Crystal & Space group & System & Theory & Remark & Result & experimental value \\
\hline
AsBa2InSe5 & Cmc2_1, no. 36 & - & r2SCAN+rVV10 & - & non-polar reference's energy above the crystal 87.1 meV/atom & - \\
AlO12Ru2Sr6 & C2/m, no. 12 & - & r2SCAN & - & mean on site force constant (Sr) 114 N/m; mean on site force constant (Al) 240 N/m; mean on site force constant (Ru) 529 N/m; mean on site force constant (O) 162 N/m & - \\
4H-SiC(0001) with an Ir2P overlayer & - & - & r2SCAN with HSE06 band edges & this method failed its lab check & electron barrier 1.92 eV; hole barrier 1.22 eV & - \\
AlCu2InTe4 & I-42m, no. 121 & - & DD-r2SCANH with spin-orbit coupling & - & excess of the least direct gap over the band gap by DD-r2SCANH 0.02 eV & - \\
Pd5TaZn4 & P4/mmm, no. 123 & - & MACE-MPA-0 (machine-learned potential) & - & bulk modulus 144 GPa & - \\
Mg2Ag3 & Fdd2 & - & r2SCAN & - & shear modulus 30.7 GPa; Young's modulus 81.0 GPa; Poisson ratio 0.32; density 6.92 g/cm³; hydrostatic bulk modulus 75.1 GPa; universal anisotropy index 0.95 & - \\
Rb4NaZn3F12 & Im-3m & - & r2SCAN & - & mean Bader basin volume (Rb) 22.3 Å³; mean Bader basin volume (Na) 7.7 Å³; mean Bader basin volume (Zn) 8.1 Å³; mean Bader basin volume (F) 13.8 Å³ & - \\
HfI4 & C2/c, no. 15 & I vacancy, site 8f at 0.05 0.37 0.12, in the growth that favours it most & r2SCAN+rVV10 with HSE06 band edges & - & formation energy with Fermi level at valence band top (charge +1) -0.65 eV; formation energy with Fermi level at valence band top (charge 0) 1.24 eV; formation energy with Fermi level at valence band top (charge -1) 3.85 eV & - \\
matlockite-type ClOSm & - & - & r2SCAN & - & rms displacement at 298 K (Sm, c) 0.078 Å; rms displacement at 298 K (Sm, perpendicular to c) 0.069 Å; rms displacement at 298 K (O, c) 0.091 Å; rms displacement at 298 K (O, perpendicular to c) 0.072 Å; rms displacement at 298 K (Cl, c) 0.096 Å; rms displacement at 298 K (Cl, perpendicular to c) 0.112 Å & - \\
Se2Si & Ibam, no. 72 & - & LDA & doubtful: it relaxed to a cell whose proportions differ from the given one's by over 8% & volume 26.3 Å³ per atom & volume 28.25 Å³/atom (diffraction) \\
Ge4Np2Tc3 & P2_1/c, no. 14 & - & r2SCAN & - & net moment 0.75 μB per atom & - \\
orthorhombic BeSiN2 & Pna21 & (110) surface, ending in BeN over BeN and SiN, from the bulk band edges & r2SCAN & - & surface electron affinity 1.91 eV & - \\